Calculated properties

LaYO₂(CN₂) [P3m1, No. 156]
functional: DFT (r2SCAN)
incompressibility K: 115 GPa

Ge₂ON₂ [Cmc2₁, No. 36]
functional: DFT (r2SCAN)
incompressibility K: 84.8 GPa

Zr₂Ti₂BiAs [I4mm, No. 107]
functional: DFT (r2SCAN)
incompressibility K: 118 GPa

La3IrAs [Cmcm]
functional: r²SCAN+rVV10
incompressibility K: 46.6 GPa

Ga₂SiS [I4̄2d, No. 122]
functional: DFT (r2SCAN)
incompressibility K: 68.9 GPa

Ti₂TaMn₃ [P4/mmm, No. 123]
functional: DFT (r2SCAN)
incompressibility K: 135 GPa

Ba₂MgO₃ [C2/c, No. 15]
functional: DFT (r2SCAN)
incompressibility K: 75.9 GPa

CaTi₄S₈ [C2/m, No. 12]
functional: DFT (r2SCAN)
incompressibility K: 45.3 GPa

Th₃SnN₃ [C2/m, No. 12]
functional: DFT (r2SCAN)
incompressibility K: 106 GPa

Tl₂Pb(SeO₄)₂ [R3̄m, No. 166]
functional: r²SCAN+rVV10
incompressibility K: 47.2 GPa

AgSc(SO₄)₂ [C2/m, No. 12]
functional: DFT (r2SCAN)
incompressibility K: 21.2 GPa

InPO₄·H₂O [P1̄, No. 2]
functional: DFT (r2SCAN)
incompressibility K: 60.6 GPa

gold(I) sulfide [Pn3̄m, No. 224]
functional: DFT (r2SCAN)
incompressibility K: 78.2 GPa
experimental value: bulk modulus 18.6 GPa (cubic cuprite-type, powder, 300 K, diamond-anvil cell synchrotron XRD)

C₆H₁₅NO₂ [P1̄, No. 2]
functional: r²SCAN+rVV10
incompressibility K: 11.1 GPa

Ag₂Mo₂O₅(SeO₃)₂ [C2/c, No. 15]
functional: DFT (r2SCAN)
incompressibility K: 47.1 GPa

SmCd₂ [P6/mmm, No. 191]
functional: DFT (r2SCAN)
incompressibility K: 52.6 GPa

SrSF [C2/m]
functional: DFT (r2SCAN)
incompressibility K: 49.2 GPa

CuAlSnS₄ [Imma, No. 74]
functional: DFT (r2SCAN)
incompressibility K: 87.3 GPa